LDA run on ordered BeSn₀.₅Si₀.₅P₂ (#82) (remark: doubtful: it includes the strain energy of another functional's geometry) finished: energy of formation = -0.30 eV per atom
SevenNet-l3i5 (machine-learned potential) run on CeTaSbO (P4/nmm) finished: shear modulus (Hill average) = 25.99 GPa, Young's modulus (Hill average) = 71.21 GPa, elastic constant C11 = 144.6 GPa, elastic constant C12 = 136.8 GPa, elastic constant C13 = 83.43 GPa, elastic constant C33 = 75.86 GPa
HSE12 run on LaFe2Ge2 (I4/mmm) finished: theoretical band gap = 0.00 eV [measured: band gap = 0 eV (a metal, no gap)]
r²SCAN run on LiGdW2O8 (P2/c) finished: electrons per atom (filled shells, O 2p) = 4.8, band centre from the valence band top (filled shells, O 2p) = -2.12 eV
r2SCAN+rVV10 with HSE06 band edges run on ZnCd₂Te₂Se (#36), selenium vacancy finished: transition level above valence band (+2/0) = 0.52 eV, transition level below conduction band (+2/0) = 1.23 eV
r²SCAN run on Mg-Rh-Zn compound MgRh₃Zn₄ (#123) finished: colour CIELAB (L*) = 81, colour CIELAB (a*) = 0.00, colour CIELAB (b*) = 7, colour CIELAB (C*) = 7
r²SCAN run on zirconium gold carbide Zr₃AuC₂ (#194) finished: theoretical band gap with spin-orbit coupling = 0.00 eV
r2SCAN+rVV10 run on C₂H₈ONI (#2) finished: mean electron mass = 0.66 electron masses
r²SCAN run on KLaSiC₄N₈ (#18) finished: rms displacement at 298 K (Si, a) = 0.109 Å, rms displacement at 298 K (Si, b) = 0.085 Å, rms displacement at 298 K (Si, c) = 0.086 Å, rms displacement at 298 K (C, a) = 0.125 Å, rms displacement at 298 K (C, b) = 0.110 Å, rms displacement at 298 K (C, c) = 0.114 Å
r2SCAN with HSE06 band edges run on HgCu₂SiSe₄ (#31), chromium-on-copper substitution finished: transition level above valence band (+1/0) = 0.80 eV, transition level below conduction band (+1/0) = 0.25 eV
r2SCAN+U, harmonic run on cadmium manganese oxide Cd₃MnO₄ (#221), element: O finished: lowest optical phonon at Γ (negative if imaginary) by r2SCAN+U = 100 cm⁻¹, highest phonon at Γ without the LO shift by r2SCAN+U = 416 cm⁻¹, lowest phonon among the waves that double the cell (negative if imaginary) by r2SCAN+U = 16 cm⁻¹, most imaginary phonon (negative, or 0 if there is none) by r2SCAN+U = 0 cm⁻¹, top of the phonon spectrum by r2SCAN+U = 482 cm⁻¹, mean phonon frequency by r2SCAN+U = 229 cm⁻¹
r²SCAN run on barium tin sulfide BaSnS₂ (#14), (010) slab finished: surface ionization energy = 4.04 eV
r2SCAN+rVV10 run on SiGeOx glass (Si:Ge = 87:13) (remark: a learned potential made the glass; the cells have voids; this method failed its lab check; its conductivities tend to be low) finished: Allen-Feldman thermal conductivity (600 K) = 1.02 W/(m K)
HLE17 run on cesium iridium sulfide Cs₄IrS₄ (#12), under uniaxial strain of -1.5% in the [100] direction (remark: not the ground state) finished: net moment = 0.33 μB per atom
r2SCAN+U run on titanium niobium oxide TiNb₃O₆ (#148) finished: rms displacement along one axis at 0 K (Ti) = 0.038 Å, rms displacement along one axis at 0 K (Nb) = 0.030 Å, rms displacement along one axis at 0 K (O) = 0.053 Å
HSE run on CdHg2MgS4 (Cm) finished: volume = 25.0 Å³ per atom